DFT results

[r2SCAN+rVV10 with HSE06 band edges] Fm-3m Pt(111) on P42/mmc PtS(101) (remark: this method failed a lab check: a barrier's change between two metals on one substrate): electron barrier = 0.782 eV, hole barrier = 0.784 eV
[DFT-r2SCAN] Ta74Si26 amorphous alloy (at.%) (remark: a learned potential made the glass): Kubo-Greenwood resistivity at 300 K = 192 μΩ cm
[DFT-PBEsol] Cu2CdHfSe2Te2 [Fmm2]: lowest optical phonon at the zone centre (negative if imaginary) = 34.48 cm⁻¹
[r2SCAN+D3(BJ)] Ca4Sr2P3At3 [C2/m, no. 12]: mean electronic relative permittivity = 5.600, long-wavelength refractive index (mean over directions) = 2.366
[DFT-r2SCAN] CoSbS3 [Pnma, no. 62], antimony-121 Mössbauer spectra: isomer shift against InSb (Sb) = -5.47 mm/s, quadrupole coupling (Sb) = 10.16 mm/s, field gradient Vzz (Sb) = -23.2 ×10²¹ V/m², field gradient's asymmetry (Sb) = 0.19
[DFT-HSE06] Tl6Cs11Cl29 [C2/m, no. 12]: calculated least direct gap = 2.50 eV, calculated band gap with spin-orbit coupling = 2.46 eV, calculated least direct gap with spin-orbit coupling = 2.50 eV
[r2SCAN with HSE06 band edges] ZrRu2 contact on Ge(111) (remark: this method failed its lab check): electron barrier = 0.64 eV, hole barrier = 0.02 eV
[DFT-r2SCAN] SnBa2Ge [Amm2, no. 38], (001) biaxial strain, ε∥ = +2.25%, ε⊥ = 0: calculated band gap = 0.0 eV
[r2SCAN+rVV10] C6H22N4OS3Sn [P-1, no. 2]: elastic constant (C45) = 2.4 GPa, elastic constant (C46) = 1.8 GPa, elastic constant (C56) = -0.1 GPa
[PET-OMat-S (machine-learned potential)] Mn2Ti [I4/mmm, no. 139]: volume = 12 Å³ per atom; vs expt.: Mn2Ti (P63/mmc): volume = 13.38 Å³/atom (diffraction)
[r2SCAN with HSE06 band edges] ZnCa2O3 [Cmc21, no. 36], V(O) center, 4a (0, 0.37, 0.05) (remark: further charges may be stable): zero phonon line (hole capture at charge +1) = 2.45 eV, relaxation energy (hole capture at charge +1) = 1.24 eV, mean phonon energy (hole capture at charge +1) = 38 meV, lower bound on the Huang Rhys factor (hole capture at charge +1) = 32.5, classical barrier to nonradiative capture (hole capture at charge +1) = 0.29 eV, emission peak if radiative (hole capture at charge +1) = 1.21 eV
[r2SCAN+rVV10] Rb2HfIBr5 [I4mm]: hole mass (in the ab plane) = 1.8 m_e, hole mass (along c) = 0.67 m_e